DFT-r2SCAN gives Y6SiSe2S3 (C2/m) an average atomic basin volume of yttrium from Bader analysis of 15.7 Å3, an average atomic basin volume of silicon from Bader analysis of 32.8 Å3, an average atomic basin volume of selenium from Bader analysis of 31.1 Å3 and an average atomic basin volume of sulfur from Bader analysis of 28.0 Å3.
r²SCAN+rVV10 predicts that InSe3 (P1) has a formation energy relative to the convex hull of 85 meV atom⁻¹, an E_coh of 3.02 eV/atom and a ρ_calc of 5.08 g/cm^3.
DFT-PBEsol gives Ba3LaAu4 (P4/mmm) a formation energy per atom of -0.68 eV/atom.
GFN1-xTB (tight binding) predicts that InGa2P2As (I-4m2) has a B_0 of 70 GPa.
DFT (LDA) gives Tl2FeSe2 (Ibam) (remark: not the ground state) a net magnetization of 0.73 Bohr magnetons per atom.
DFT-r2SCAN predicts that RhIrPt14 (Amm2) has a plasma energy of 5.00 eV, an rms band velocity at the Fermi level of 3.06 ×10⁵ m/s, a ρλ of 6.79 ×10⁻¹⁶ Ω m², a lowest free-carrier plasma energy of 3.51 eV, an ω_p,max of 5.61 eV and a ρλ along the most favorable axis of 5.64 ×10⁻¹⁶ Ω m².
DFT-r2SCAN gives GdNi2B2C (I4/mmm) a formation energy per atom of -0.53 eV/atom.
DFT-r2SCAN gives LaRuIn4 (Cmcm) a distance between the nearest ruthenium and indium atoms of 2.66 Å, a first-neighbor distance r(In–In) of 2.94 Å and a distance between the nearest lanthanum and indium atoms of 3.35 Å.
r²SCAN+rVV10 with HSE06 band edges predicts that Co2Si (100) [Pnma]/AgGaTe2 (110) [I-42d] (remark: this method failed a lab check: a barrier's change between two metals on one substrate) has a Schottky barrier Φ_n of 0.40 eV and a Schottky barrier Φ_p of 0.65 eV.
GFN1-xTB (tight binding) predicts that ordered PbSe0.5Te0.5 (P4/nmm) ((001)-plane biaxial strain: +1.6%) has a V/N of 29.1 Å3/atom.
HSE06 + SOC predicts that holes in C16H20FeN14S2 (P-1) (remark: The holes are so heavy that they may hop rather than move in bands, which the calculation assumes) has a S at carrier concentration 1e+18 cm⁻³ and T = 900 K of 771 uV/K, a S at carrier concentration 1e+19 cm⁻³ and T = 900 K of 572 uV/K, a S at carrier concentration 1e+20 cm⁻³ and T = 900 K of 373 uV/K and a S at carrier concentration 1e+21 cm⁻³ and T = 900 K of 168 uV/K.
r²SCAN with HSE06 band edges predicts that a vacant oxygen site in rock-salt strontium monoxide (Δμ at the growth limit of lowest defect ΔH_f) (remark: further charges may be stable) has a defect formation enthalpy with the Fermi energy at midgap of -0.56 eV.
SCAN predicts that Zn3Y (Pm-3m) has a density of states within about 0.2 eV of the Fermi energy of 0.766 states/eV per atom and a Fermi velocity averaged over the Fermi surface of 5.366 10⁵ m/s.
In the lab, AgTlI2 (I4/mcm) at ambient pressure shows a volume of 33.30 Å³/atom (diffraction). DFT-HSE06 gives AgTlI2 (I4/mcm) (under 2 GPa pressure) a V/N of 32.1 Å3/atom.
DFT-r2SCAN gives a dilute Mn solute in TiW3 (Fm-3m) (remark: it replaces W; with a chemical potential of -0.11 eV for the replaced atom) a solution energy E_sol (elemental solute reference) of 0.10 eV.
r²SCAN+rVV10 with HSE06 band edges gives an oxygen-on-arsenic substitution in Ge2SiAs3 (C2/m) (Wyckoff 4i, x = 0.34, y = 0, z = 0.33, growth conditions giving the defect its lowest formation energy) a ΔE_f(q = +1) with the Fermi energy at the VBM of 2.77 eV, a ΔE_f(q = 0) with the Fermi energy at the VBM of 2.94 eV and a ΔE_f(q = -1) with the Fermi energy at the VBM of 3.39 eV.
r²SCAN+rVV10 gives ScTi4P5 (C2/c) a net magnetization of 0.00 Bohr magnetons per atom.
r²SCAN+SOC predicts that CdHgZnSe3 (Cm) (remark: doubtful: it includes the strain energy of another functional's geometry) has a formation energy per atom of -0.62 eV/atom.
DFT-r2SCAN gives a (112)-oriented surface of SrPd2P2 (I4/mmm) (top layer P, then SrPd2) a direction-averaged surface stress (tensile positive) of 0.5 N/m.
DFT-r2SCAN predicts that ordered Hf0.75Ti0.25O2 (P-1) has an average linear thermal expansivity at T = 300 K of 8.8 ppm/°C, a Grüneisen parameter γ at 300 K of 1.65, a thermal pressure coefficient at 300 K of 4.6 MPa/K, a volumetric expansion from zero-point vibrations relative to the static lattice of 0.67 % of volume, an equilibrium volume at 300 K of 11.26 Å3/atom and a ρ(300 K) of 8.74 g/cm^3.
DFT-r2SCAN predicts that Ga5O7(OH) (P63mc) has an ab-plane effective electron mass of 0.27 mₑ and an electron mass parallel to the c-axis of 0.30 mₑ.
r²SCAN+U predicts that a (100)-oriented surface of Zn2MnPd2O8 (C2/m) has a surface ionization potential of 6.78 eV.
r²SCAN + SOC gives CaY2Te4 (P2/m) (remark: The undoped crystal's own electrons and holes change the coefficient by 10 μV/K or more up to 10¹⁹ per cm³ at 900 K, and the second set's often at heavier doping and lower temperature too. Those values hang on the gap, and on giving electrons and holes the same relaxation time. r2SCAN usually makes a gap too narrow. HSE06 gives these bands a gap of 0.90 eV) an undoped electrical conductivity over relaxation time along the third principal axis at 300 K of 2.9e-06 ×10¹⁸ per Ω m s, an undoped electrical conductivity over relaxation time along the third principal axis at 600 K of 0.0046 ×10¹⁸ per Ω m s and an undoped electrical conductivity over relaxation time along the third principal axis at 900 K of 0.079 ×10¹⁸ per Ω m s.
r²SCAN+U gives BiCu6O8Br (Fm-3m) a distance between the nearest copper and oxygen atoms of 1.93 Å, a distance between the nearest bismuth and oxygen atoms of 2.26 Å and a distance between the nearest copper and bromine atoms of 3.27 Å.
DFT-r2SCAN gives LaCo3Ge2 (P63/mmc) a 5d-projected local density of states at the Fermi level per eV per lanthanum atom of 0.57, a 4f-projected local density of states at the Fermi level per eV per lanthanum atom of 0.081, a 3d-projected local density of states at the Fermi level per eV per cobalt atom of 1.36, a 4s-projected local density of states at the Fermi level per eV per germanium atom of 0.022 and a 4p-projected local density of states at the Fermi level per eV per germanium atom of 0.25.
DFT-r2SCAN predicts that Sr2PtCu2 (Immm) has an abs(C_Q) for Cu of 37.9 MHz and a position of the highest-frequency peak in the copper NQR spectrum of 19.0 MHz.
DFT-HSE06 predicts that BaMn2N2 (I4/mmm) has a calculated direct band gap of 1.34 eV.
r²SCAN+rVV10 and r²SCAN predicts that Cu4ZrTe4 (I-42m) has a Fröhlich electron-phonon coupling parameter for holes of 0.119, a binding energy of the hole polaron of 2.9 meV, a polaron mass for holes of 0.81 mₑ and an average ħω_LO of 24 meV.
DFT-HSE06 predicts that interstitial fluorine next to interstitial fluorine in wurtzite gallium mononitride (remark: F_i can rearrange into a lower defect) has a pairing energy for F_i⁻ + F_i⁰ -> (F_i–F_i)⁻ (positive = bound) of 1.48 eV and a pairing energy for F_i⁻ + F_i⁻ -> (F_i–F_i)²⁻ (positive = bound) of 0.01 eV.
AM05 gives ordered CdSiP1.5Sb0.5 (C2) (remark: doubtful: it includes the strain energy of another functional's geometry) a formation energy per atom of -0.11 eV/atom.
DFT-HSE06 predicts that Ba2HfPtO6 (Fm-3m) has a calculated VBM–CBM gap of 3.26 eV.
DFT-r2SCAN gives ScGa2N3 (Imm2) (at the lattice parameters of ScIn2N3) a calculated VBM–CBM gap of 1.73 eV.